| formula | space group | system | functional | result | experiment |
|---|---|---|---|---|---|
| orthorhombic NaDyTi₂O₆ | Pmc2₁ | - | a fit to the RPA's screening (on r2SCAN's bands) | inverse range of the screening 1.41 Å⁻¹ | - |
| α-Zr₂N₂S | - | - | PBEsol on HSE06 bands with spin–orbit coupling | electron mobility at 300 K (mean over directions) 208.3 cm²/(V s); electron mobility at 300 K (in the basal plane) 248.4 cm²/(V s); electron mobility at 300 K (along c) 128.2 cm²/(V s); electron mobility at 300 K (in the strained plane, on average) 248.4 cm²/(V s); electron mobility at 300 K (normal to the strained plane) 128.2 cm²/(V s); hole mobility at 300 K (mean over directions) 208.7 cm²/(V s) | - |
| tetragonal Sr₂ScOsO₆ | P4/mmm | - | DFT (r2SCAN) | largest atomic moment 1.14 μB; magnetisation 0.00 T; lead of parallel spins over the best other order -202.4 meV per magnetic atom | Sr2ScOsO6 (P21/c): ordered moment 1.6 μB (powder, for Os, neutron diffraction) |
| TaMoN2 | P-6m2 | Nb substituting for Ta, 1 in 9 | DFT-PBEsol | density of states within about 0.4 eV of the Fermi level 0.423 states/eV per atom | - |
| PbSb2O6-type calcium metaantimonate | - | (11-20) facet, 8.0 Å thin film | hybrid DFT (HSE06) | surface electron affinity 4.88 eV | - |
| cubic TiRh₃H | Pm-3m | - | isotropic Eliashberg theory in PBEsol | superconducting temperature by isotropic Eliashberg theory 0.0 K | - |
| rhombohedral KRbSn₂O₃ | R-3m | neutral K-site vacancy, simulation box of 28 atoms | DFT-PBEsol | mean outward shift of the defect site's first shell of neighbours 0.174 Å; largest shift of a host atom 0.174 Å | - |
| Rb2Te5 | C2/m | - | DFT (r2SCAN) | shear modulus 8 GPa; Young's modulus 20 GPa | - |
| hexagonal Y₂ReTc₃ | P6₃/mmc | - | DFT (r2SCAN) | magnetic moment 0.00 μB per atom | - |
| Pa3Ni6Ga5 | Immm | - | DFT (r2SCAN) | volume 15.4 Å³ per atom | - |
| trigonal K₂AgCrCl₆ | P-3m1 | - | r2SCAN+U+rVV10 | largest atomic moment 2.75 μB; magnetisation 0.00 T; lead of parallel spins over the best other order -2 meV per magnetic atom | - |
| triclinic MnFeO₂(OH)₂ | P1 | - | r2SCAN+U+rVV10 | density 4.00 g/cm³ | - |